PET-OMAD-S (machine-learned potential) gives Be2SnGeBi2As2 [C2, monoclinic] a cell volume per atom of 24.7 A^3/atom.

DFT-r2SCAN predicts that Sm2GaSbO7 [Imma, orthorhombic] has a cell volume per atom of 12.5 A^3/atom.

DFT-r2SCAN gives InS [I4/mmm, tetragonal] (at 1.5 GPa) a cell volume per atom of 21.9 A^3/atom. Experimentally, InS (Pnnm) at ambient pressure has a volume of 23.29 Å³/atom (diffraction).

DFT-r2SCAN predicts that Sc6RhZn3 [P21/m, monoclinic] has a cell volume per atom of 19.2 A^3/atom.

PET-MAD-S 1.6 (machine-learned potential) gives Cu3Au-type PdCu3 (at 1.5 GPa) a cell volume per atom of 12.2 A^3/atom. Experiment gives PdCu3 (Pm-3m) at ambient pressure a volume of 12.56 Å³/atom (diffraction).

DFT-r2SCAN predicts that NaB3S5 [P1, triclinic] has a cell volume per atom of 19.3 A^3/atom.

r2SCAN+rVV10 predicts that Tl3Tb2SbSe6 [C2/m, monoclinic] has a cell volume per atom of 28.6 A^3/atom.

DFT-r2SCAN gives Cd2SnSe3S [Cm, monoclinic] (+3.6% strain applied along the [001] axis) a cell volume per atom of 29.5 A^3/atom.

DFT-r2SCAN gives ScNiPtIn [F-43m] a cell volume per atom of 16.4 A^3/atom.

DFT-PBEsol predicts that Na3AlGa2O6 [C2/m] has a cell volume per atom of 10.0 A^3/atom.

DFT-HSE06 predicts that ZrMoN2 [Pnma] has a cell volume per atom of 10.8 A^3/atom.

PET-OMAD-S+D3(BJ) (machine-learned potential) predicts that MgCdTe2 [P-4m2, tetragonal] has a cell volume per atom of 32.5 A^3/atom.

DFT-PBEsol predicts that CdZn3PbO6 [R3m, rhombohedral] has a cell volume per atom of 13.1 A^3/atom.

GFN1-xTB (tight binding) predicts that Ga3AlP4 [I-42m] has a cell volume per atom of 22.2 A^3/atom.

DFT-r2SCAN predicts that 2H-SiC ((11-20) plane strained biaxially by +2.4%) has a cell volume per atom of 10.8 A^3/atom. When unstrained SiC (P63mc) is measured, the volume is 10.34 Å³/atom (diffraction).

r2SCAN+rVV10 predicts that Tl2TeBr6 [P4/mnc, tetragonal] has a cell volume per atom of 32.4 A^3/atom. Experiment gives it a volume of 33.10 Å³/atom (diffraction).

MACE-MPA-0 (machine-learned potential) predicts that Si3O4 [Pbam, orthorhombic] has a cell volume per atom of 10.6 A^3/atom.

DFT-r2SCAN gives NaPdTl2F6 [I4/mmm, tetragonal] a cell volume per atom of 15.6 A^3/atom.

DFT-r2SCAN predicts that Rb3ZnB5O10 [P21/c, monoclinic] has a cell volume per atom of 14.6 A^3/atom.

r2SCAN+U+rVV10 gives Co2TeO6 [P-31m, trigonal] a cell volume per atom of 10.8 A^3/atom.

DFT-r2SCAN gives Sr2Ag5Cd5 [Pmmm] a cell volume per atom of 23.2 A^3/atom.

r2SCAN+rVV10 gives C40H24N2Ni2O10 [P-1, triclinic] a cell volume per atom of 11.2 A^3/atom.

DFT-r2SCAN gives Sc3Pt2Zn9 [Immm, orthorhombic] a cell volume per atom of 16.0 A^3/atom.

SevenNet-l3i5 (machine-learned potential) gives Ag2Sn [P-1, triclinic] a cell volume per atom of 20.5 A^3/atom.